Simulation summary

When SrSe (Fm-3m) is measured, the surface electron affinity is 1.77 eV (temperature dependence of conductivity and thermionic emission). We ran r²SCAN+rVV10 on the B1 strontium monoselenide(210) surface (top layer SrSe, then SrSe, from the bulk band edges) and found that its E_vac − E_CBM is 2.24 eV.
When a sheet of In4Ga2Te3Se3 (space group Cm) (1 layer) is calculated with r²SCAN+D3(BJ) (remark: doubtful), the E_vac − E_CBM is 3.97 eV.
When the Ti2Sr3O5F4(001) surface (space group I4/mmm) (top layer TiO2, then SrO, from the bulk band edges) is calculated with r2SCAN, the E_vac − E_CBM is 3.82 eV.
We ran HSE06 on the Zn2CaAs2(10-12) surface (space group P-3m1) (top layer As, then Zn, from the bulk band edges) and found that its E_vac − E_CBM is 3.34 eV.
We ran r2SCAN on the (100) face of Ag4SiO4 (silver orthosilicate) (space group P42/n) (top layer Ag (out of AgO), then O (out of AgO), Ag, O, Si, O, Ag, AgO, AgO and Ag, from the bulk band edges) and found that its E_vac − E_CBM is 4.34 eV.
We ran HISS on a sheet of WMo4S4Se6 (remark: doubtful) and found that its E_vac − E_CBM is 4.26 eV.
When the (010) surface of Pb5CdS6 (space group C2/m) (12.3 Å film) is calculated with r2SCAN, the E_vac − E_CBM is 3.15 eV.
When the V3SrO7(110) surface (space group Pnma) (top layer O, then V, from the bulk band edges) is calculated with r²SCAN+U, the E_vac − E_CBM is 3.26 eV.
We ran HSE06 on the CrKP2S7(10-1) surface (space group C2) (top layer S, then S, P, S, KCrS3, S and P, from the bulk band edges) and found that its E_vac − E_CBM is 3.57 eV.
When the Al2GaAs3(10-10) surface (space group P63mc) (10.4 Å film) is calculated with LDA, the E_vac − E_CBM is 4.22 eV.
When the (001) face of diindium pentatelluride(I) (top layer Te, then Te and In, from the bulk band edges) is calculated with r²SCAN+rVV10, the E_vac − E_CBM is 4.12 eV.
We ran TASK on the (100) surface of Li2SrSnSe4 (space group I-42m) (7.0 Å film) and found that its E_vac − E_CBM is 3.57 eV.